- InGaP2 (Pmc21), (010) surface, 13.9 Å film: DFT (PBEsol) computed band gap 1.00 eV [experiment: bulk InGaP2 (alloy, F-43m): band gap = 1.9 eV (295 K)]
- tetragonal BeCd3S4 (No. 121): DD-RSH-CAM with spin-orbit coupling computed band gap 3.26 eV
- monoclinic Ca2TiO9P2 (No. 9): HSE06 hybrid DFT computed band gap 4.62 eV
- cubic Lu2BaO4 (No. 227): DFT (PBEsol) computed band gap 2.79 eV